First-principles data

[r2SCAN] cubic PbZrO3 in Pm-3m: bulk modulus B_0 = 171 GPa; vs experimental value: PbZrO3 (orthorhombic (I), Pbam): bulk modulus 154 GPa (Birch-Murnaghan fit with K' fixed at 4, high-pressure X-ray diffraction)
[r2SCAN] tetragonal NbTi3C4 in I4/mmm, No. 139: bulk modulus B_0 = 278 GPa
[r2SCAN] orthorhombic ScYO3 in Ibca, No. 73: bulk modulus B_0 = 162 GPa
[r²SCAN+rVV10] monoclinic ThLi2Rb2Te4 in C2/m, No. 12: bulk modulus B_0 = 25 GPa
[HSE06] trigonal Sn2Zr4CN in P-3m1, No. 164: bulk modulus B_0 = 147 GPa
[r2SCAN] monoclinic NpHgLiO5 in C2/c, No. 15: bulk modulus B_0 = 54 GPa
[PBEsol, Reuss's bound at 300 K, on the crystal relaxed again in that] wolframite-type MgWO4 in P2/c: bulk modulus B_0 = 135 GPa; vs experimental value: bulk modulus 144 GPa (single crystal, high-pressure single-crystal diffraction of Macavei and Schulz)
[r2SCAN] trigonal CaBa3Te2O9 in P-3m1, No. 164: bulk modulus B_0 = 116 GPa
[r²SCAN+U] monoclinic VPO4F in C2/c, No. 15: bulk modulus B_0 = 80 GPa
[r2SCAN] hexagonal AuNb2C in P63/mmc, No. 194: bulk modulus B_0 = 204 GPa
[PET-MAD-S 1.6 (machine-learned potential)] HfTiIr6 in Fm-3m: bulk modulus B_0 = 255 GPa
[r2SCAN] orthorhombic GaZn2Mg in Cmcm, No. 63: bulk modulus B_0 = 72 GPa
[r2SCAN] rhombohedral Rh3GaO6 in R-3, No. 148: bulk modulus B_0 = 244 GPa
[r2SCAN] tetragonal Zn4PdZr5 in P4/mmm, No. 123: bulk modulus B_0 = 119 GPa
[r2SCAN] orthorhombic CuPd4Mn3 in Fmmm, No. 69: bulk modulus B_0 = 149 GPa
[rVV10] triclinic GaAgP2Se5S in P1, No. 1: bulk modulus B_0 = 30 GPa
[PBEsol] triclinic BiPbAsSe5 in P-1, No. 2: bulk modulus B_0 = 29 GPa
[r2SCAN] orthorhombic Ni5SrP3 in Cmcm, No. 63: bulk modulus B_0 = 155 GPa
[r2SCAN] tetragonal Au3Ta in I4/mmm, No. 139: bulk modulus B_0 = 199 GPa
[r2SCAN] tetragonal AlKSi in P4/nmm, No. 129: bulk modulus B_0 = 27 GPa
[r2SCAN] Sc6PdBi2 in P-62m: bulk modulus B_0 = 73 GPa
[r²SCAN+rVV10] rhombohedral PbZnLi6 in R-3m, No. 166: bulk modulus B_0 = 26 GPa
[r²SCAN+rVV10] tetragonal BiLa4Te7 in P-4m2, No. 115: bulk modulus B_0 = 58 GPa
[r2SCAN] tetragonal Ni4MgSi6 in I-42m, No. 121: bulk modulus B_0 = 143 GPa